Computed values

Q: What does rSCAN give for Ga4Al3PAs6 in R3m (+3% uniaxial strain along [0001], other dimensions held)?
A: The calculated band gap is 1.09 eV.

Task: estimate the r2SCAN+rVV10 result for Tl3Sc3TiSe8 in R-3m.
Answer: energy above hull 21 meV/atom, cohesive energy 4.49 eV/atom, density 6.00 g/cm³ and formation energy with spin-orbit coupling -1.375 eV/atom

Q: What does r2SCAN give for MnPd11 in Immm?
A: The magnetic moment is 0.68 μB/atom.

Experiment gives unstrained AgAlO2 (P63/mmc) a volume of 11.09 Å³/atom (diffraction).
Task: estimate the r2SCAN result for alpha-AgAlO2 (uniaxially strained by +1.5% along [11-20]).
Answer: volume 11.1 Å³/atom

Task: estimate the B1WC result for CsZnInBr2Cl4 in C2.
Answer: calculated band gap 4.54 eV

Q: What does r2SCAN give for K3NdV2O8 in P2_1/m?
A: The electron mass (along b) is 7.1 m_e and the electron mass (along c) is 20 m_e.

Task: estimate the r2SCAN result for Sc4RhPd3 in P4/mmm.
Answer: shear modulus 38.1 GPa, Young's modulus 104 GPa, Poisson ratio 0.36, density 7.13 g/cm³, hydrostatic bulk modulus 128 GPa and universal anisotropy index 0.34

Task: estimate the r2SCAN result for Mg2ZrIn4 in I4/mmm.
Answer: mean interband ε2 from 800 to 2500 nm 22

Task: estimate the r2SCAN result for YMg5Pt in Cmcm.
Answer: resistivity times mean free path along worst axis 30.0 ×10⁻¹⁶ Ω m²

Task: estimate the r2SCAN+rVV10 with HSE06 band edges result for substitutional carbon on the antimony site (C_Sb) in Sr2MgBiSb in Cmc2_1 (under the most favorable growth conditions for the defect).
Answer: formation energy with Fermi level at valence band top (charge 0) 3.20 eV and formation energy with Fermi level at valence band top (charge -1) 3.69 eV

Q: What does HSE06 give for BaTi2O5(100) surface in C2/m (terminated by O over Ba, from the bulk band edges)?
A: The surface ionization energy is 6.84 eV.

Task: estimate the r2SCAN result for Ba3Zn3Bi4 in Pnna.
Answer: volume 34.1 Å³/atom

Task: estimate the r2SCAN+rVV10 result for amorphous lanthanum strontium oxide (Sr/(La+Sr) = 0.42) (remark: a learned potential made the glass).
Answer: density 5.41 g/cm³

In the lab, EuS (Fm-3m) shows a Debye temperature of 262 K (cubic).
Q: What does HSE06+D3 give for rocksalt EuS?
A: The Debye temperature is 290 K.

Q: What does HSE06 with spin–orbit coupling give for mobile electrons in Mg2Nb2O7 in C2/m?
A: The highest power factor over relaxation time (300 K) is 6.4 ×10¹⁰ W/(m K² s), the highest power factor over relaxation time (600 K) is 13 ×10¹⁰ W/(m K² s) and the highest power factor over relaxation time (900 K) is 16 ×10¹⁰ W/(m K² s).

Experiment gives SrTa2O6 (orthorhombic, Pnma) a band gap of 4.4 eV.
Q: What does HSE06 give for SrTa2O6 in P4/m?
A: The calculated band gap is 3.96 eV.

Q: What does r2SCAN give for RbPb2BiSe4 in R-3m?
A: The shear modulus is 21 GPa and the Young's modulus is 53 GPa.

Task: estimate the r2SCAN+U result for NiSO4 in Pmn21.
Answer: bulk modulus 95 GPa

Task: estimate the r2SCAN result for Mg2PdF8 in C2/m.
Answer: mean phonon frequency (Mg) 319 cm-1, mean phonon frequency (Pd) 282 cm-1 and mean phonon frequency (F) 329 cm-1

Q: What does r2SCAN give for MgNi4As2 in P4_2/mnm?
A: The bulk modulus is 150 GPa.

Task: estimate the r2SCAN+rVV10 result for NaAc3GeTe3 in Pm-3m.
Answer: formation energy -1.54 eV/atom

Task: estimate the r2SCAN+rVV10 result for the Nb(110)/Ta3N5(110) (pseudobrookite type) interface.
Answer: spacing 1.32 Å

Task: estimate the r2SCAN shifted to the HSE06 gap result for Ba5TiN4F2 in Amm2.
Answer: refractive index at long wavelengths 2.37, electronic permittivity 5.63, refractive index at 589 nm 2.61, birefringence at long wavelengths 0.099, birefringence at 589 nm 0.232 and onset of direct absorption at 1 per μm 1.79 eV

Q: What does r2SCAN give for CaLa2S2F4 in I4/mmm?
A: The mean on site force constant (Ca) is 111 N/m, the mean on site force constant (La) is 155 N/m, the mean on site force constant (S) is 107 N/m and the mean on site force constant (F) is 76 N/m.